DFT results

## Na4H3I (space group Pm-3m)
DFT-PBE results
effective mass of electrons: 0.51 m₀

## Na2Te (space group Fm-3m)
r2SCAN+D3(BJ) results
effective mass of electrons: 0.24 m₀

## wurtzite zinc sulphide (space group P6_3mc), biaxial ε∥ = +3%, (0001) plane
PBEsol+D3(BJ) results
effective mass of electrons: 0.17 m₀
experiment: unstrained ZnS (P63mc): electron mass = 0.28 m_e (experimental value quoted from Madelung's 1992 compilation)

## zinc-blende GaP (space group F-43m), at 0.5 GPa
vdW-DF2 results
remark: doubtful
effective mass of electrons: 0.22 m₀
experiment: GaP (F-43m): electron mass = 0.25 m_e (n-type, cyclotron mass, B along [100], pulsed-field cyclotron resonance)

## MgZnTe2 (space group P-4m2)
MS2 results
effective mass of electrons: 0.16 m₀

## InS (space group Pnnm)
DFT-r2SCAN results
effective mass of electrons: 0.39 m₀
experiment: electron mass = 0.4 m_e (orthorhombic)

## K2NaRhF6 (space group Fm-3m)
vdW-DF-cx results
effective mass of electrons: 1.92 m₀

## Li6BiSb (space group P4/mmm), (1,1) superlattice
DFT-PBE results
effective mass of electrons: 0.34 m₀

## HgAs2O6 (space group P-31m)
DFT-r2SCAN results
effective mass of electrons: 0.23 m₀

## ZnO (space group F-43m), at 5 GPa
WC results
effective mass of electrons: 0.12 m₀
experiment: ZnO (wurtzite, P63mc) at ambient pressure: electron mass = 0.28 m_e (isotropic)

## NaLi2Bi (space group Fm-3m), fixed NaLi2Sb cell
WC results
effective mass of electrons: 0.26 m₀

## 2H-tin disulfide, biaxially strained by +1.5% in the (0001) plane, cell otherwise fixed
PBE+D3(BJ) results
effective mass of electrons: 0.40 m₀